Q: What does r²SCAN+rVV10 give for CsAu3Tl2As2 (space group No. 166)?
A: The V/N is 27.1 Å³ per atom.

Task: estimate the RPBE result for PdTe2 (space group No. 164) (ε_biax = +1.2% in the (0001) plane).
Answer: V/N 26.3 Å³ per atom
As measured, unstrained PdTe2 (P-3m1) has a volume of 23.90 Å³/atom (113 K, diffraction).

Task: estimate the GFN1-xTB (tight binding) result for Al4As3P (space group P-43m).
Answer: V/N 21.5 Å³ per atom

Q: What does r2SCAN give for RbLi2AcF6 (space group No. 225) (treated as non-magnetic)?
A: The V/N is 11.9 Å³ per atom.

Task: estimate the r²SCAN+rVV10 result for K2LiAsS4 (space group No. 121).
Answer: V/N 23.3 Å³ per atom

Q: What does r²SCAN+rVV10 give for CdFe2S4 (space group No. 82)?
A: The V/N is 21.9 Å³ per atom.

Task: estimate the r²SCAN+rVV10 result for Na3NiGaSi (space group No. 164).
Answer: V/N 26.2 Å³ per atom

Task: estimate the MACE-MPA-0 (machine-learned potential) result for rocksalt InN (space group No. 225) (ε_biax = -0.75% in the (001) plane).
Answer: V/N 12.8 Å³ per atom
In the lab, unstrained InN (P63mc) shows a volume of 15.39 Å³/atom (diffraction).

Q: What does r²SCAN+rVV10 give for alpha-AgGaO2?
A: The V/N is 11.8 Å³ per atom.
In experiments on AgGaO2 (Pna21), the volume is 13.59 Å³/atom (293 K, diffraction).

Q: What does PBEsol give for Ga2PN (space group No. 156)?
A: The V/N is 15.5 Å³ per atom.

Q: What does r²SCAN+rVV10 give for LiAu3S2 (space group No. 166)?
A: The V/N is 23.2 Å³ per atom.

Task: estimate the revPBE result for nickeline (NiAs) (space group P63/mmc) (-1% biaxial strain in the (0001) plane).
Answer: V/N 14.9 Å³ per atom
As measured, unstrained NiAs (P63/mmc) has a volume of 14.07 Å³/atom (diffraction).